At the PBEsol level, Mg3AuCu2 [P-3m1] shows a softest optical mode frequency at q = 0 (negative if unstable) of 76.31 cm^-1, an ab-plane electron-phonon resistivity at room temperature of 5.663 micro-ohm cm, an e-ph resistivity at room temperature (I ∥ c) of 5.660 micro-ohm cm, an e-ph coupling constant of 0.314 and an average distance an electron travels between collisions at room temperature of 17.55 nm. At the MACE-MPA-0 (machine-learned potential) level, RuPd5 [P-62m] (+3% uniaxial strain along [11-20]) shows a softest optical mode frequency at q = 0 (negative if unstable) of 72.39 cm^-1. At the PBEsol level, Ti2TaMoNb2C6 [C2] shows a softest optical mode frequency at q = 0 (negative if unstable) of 109.8 cm^-1. According to LDA, alpha-KrF2 [I4/mmm] (at 8 GPa) has a softest optical mode frequency at q = 0 (negative if unstable) of 229.6 cm^-1. According to LDA, L21 HfNi$_2$Ga has a softest optical mode frequency at q = 0 (negative if unstable) of 119.0 cm^-1. According to PBEsol, BaZnOS [P6$_3$mc] has a softest optical mode frequency at q = 0 (negative if unstable) of 50.02 cm^-1, a mean electronic dielectric constant ε$_∞$ of 5.142, an orientationally averaged refractive index in the long-wavelength limit of 2.268 and a n$_e$ − n$_o$ of -0.237. According to r²SCAN, Sr$_2$PbO$_4$ [P2$_1$/m] (at 4 gigapascals) has a softest optical mode frequency at q = 0 (negative if unstable) of -139.6 cm^-1, a mean electronic dielectric constant ε$_∞$ of 3.699 and an orientationally averaged refractive index in the long-wavelength limit of 1.923. According to r²SCAN, InCuSb$_2$ [Cmmm] has a softest optical mode frequency at q = 0 (negative if unstable) of 39.38 cm^-1. According to PBEsol, NaScSSe [P3m1] has a softest optical mode frequency at q = 0 (negative if unstable) of 103.4 cm^-1. According to PBEsol, CrNi$_3$Zn$_2$ [P4/mmm] has a softest optical mode frequency at q = 0 (negative if unstable) of 106.1 cm^-1. According to PBEsol, Al4P3As [Amm2] has a softest optical mode frequency at q = 0 (negative if unstable) of 81.45 cm^-1, a mean electronic dielectric constant ε$_∞$ of 8.585, a directionally averaged lattice thermal conductivity κ$_L$ at room temperature of 43.91 W/m-K, a κ$_l$,avg (300 K, no isotope scattering) of 43.91 W/m-K and an orientationally averaged refractive index in the long-wavelength limit of 2.930. At the PET-OMat-S (machine-learned potential) level, Zn4RhNi [I4/mmm] shows a softest optical mode frequency at q = 0 (negative if unstable) of 49.54 cm^-1. According to PBEsol, Ti$_6$Nb$_2$VZn$_3$ [Cmmm] has a softest optical mode frequency at q = 0 (negative if unstable) of 51.61 cm^-1. At the PBEsol level, AgNi3N [Pm-3m, no. 221] (+3% biaxial (001) strain at constant perpendicular cell length) shows a softest optical mode frequency at q = 0 (negative if unstable) of 136.2 cm^-1. At the PBEsol level, TiCu$_2$Si [P4/mmm] shows a softest optical mode frequency at q = 0 (negative if unstable) of 128.6 cm^-1. At the r²SCAN level, Sr$_2$FeO$_2$F$_2$ [I4/mmm] (uniaxial [110] strain of -2.4%) shows a softest optical mode frequency at q = 0 (negative if unstable) of 121.9 cm^-1. At the r²SCAN level, HfNbCu [P4/nmm] shows a softest optical mode frequency at q = 0 (negative if unstable) of 62.62 cm^-1. At the r²SCAN level, YPdAg$_4$ [R3m] shows a softest optical mode frequency at q = 0 (negative if unstable) of 41.22 cm^-1. According to PET-OMat-S (machine-learned potential), La$_2$Rh [P-3m1] has a softest optical mode frequency at q = 0 (negative if unstable) of 68.66 cm^-1. According to PBEsol, Cu3Zr2TiN6 [C2/m] has a softest optical mode frequency at q = 0 (negative if unstable) of -91.13 cm^-1. According to LDA, XeF$_2$ [I4/mmm] (at 2 gigapascals) has a softest optical mode frequency at q = 0 (negative if unstable) of 158.1 cm^-1. At the PBEsol level, MnSc2S2Se2 [P1] shows a softest optical mode frequency at q = 0 (negative if unstable) of 63.46 cm^-1. At the PET-MAD-S 1.6 (machine-learned potential) level, CuAg3Si2Se6 [P1] (at 0.5 GPa) shows a softest optical mode frequency at q = 0 (negative if unstable) of 21.29 cm^-1. At the MACE-MPA-0 (machine-learned potential) level, LaScO3 [Imma] shows a softest optical mode frequency at q = 0 (negative if unstable) of 58.47 cm^-1. According to r²SCAN, ordered Sn$_{0.5}$Ge$_{2.5}$C [R3m] (biaxially strained by +1.5% in the (0001) plane, cell otherwise fixed) has a softest optical mode frequency at q = 0 (negative if unstable) of 52.50 cm^-1. According to LDA, NbPtZn [P-6m2] has a softest optical mode frequency at q = 0 (negative if unstable) of 76.10 cm^-1. At the r²SCAN level, GaAl2Sb3 [P3m1] (at 8 GPa) shows a softest optical mode frequency at q = 0 (negative if unstable) of 34.10 cm^-1, a directionally averaged lattice thermal conductivity κ$_L$ at room temperature of 30.07 W/m-K, a lattice thermal conductivity perpendicular to the c axis at room temperature of 30.39 W/m-K, a c-axis lattice thermal conductivity at room temperature of 29.42 W/m-K and a κ$_l$,avg (300 K, no isotope scattering) of 30.84 W/m-K. According to r2SCAN+D3(BJ), K$_2$HfI$_6$ [R-3] has a softest optical mode frequency at q = 0 (negative if unstable) of 13.19 cm^-1. According to SOGGA11, WSe$_3$ [Pm-3m] (biaxially strained by +2.4% in the (001) plane, cell otherwise fixed) (remark: doubtful) has a softest optical mode frequency at q = 0 (negative if unstable) of -82.94 cm^-1. At the r²SCAN level, monoclinic AlNbO$_4$ shows a softest optical mode frequency at q = 0 (negative if unstable) of 124.9 cm^-1, a directionally averaged lattice thermal conductivity κ$_L$ at room temperature of 16.66 W/m-K and a κ$_l$,avg (300 K, no isotope scattering) of 16.66 W/m-K. In experiments on AlNbO4 (C2/m), the thermal conductivity is 2 W/(m K) (polycrystal, 90.6% dense, 298 K, laser flash with DSC heat capacity). At the PBEsol level, ordered In$_{0.8}$Al$_{0.2}$Sb$_{0.6}$As$_{0.4}$ [Imm2] shows a softest optical mode frequency at q = 0 (negative if unstable) of 36.85 cm^-1. At the LDA level, chalcopyrite CuInS2 [I-42d] shows a softest optical mode frequency at q = 0 (negative if unstable) of 75.77 cm^-1.